Compound	Space group	Case	Theory	Result	observed
La2Lu3Pb3	P63/mcm	-	r2SCAN	volume 30.8 Å³/atom	-
BaFe<sub>2</sub>Se<sub>3</sub>	No. 38	-	r2SCAN+rVV10	magnetic moment 0.00 μB/atom	-
CaCd2P2	P-3m1	+2.4% biaxial strain in the (0001) plane, other dimensions held	LDA	calculated band gap 0.68 eV	unstrained CaCd2P2 (P-3m1): band gap 1.58 eV (powder, photoluminescence)
rock-salt ZrC	No. 225	-	LDA	density of states within about 0.4 eV of the Fermi level 0.161 states/eV per atom	-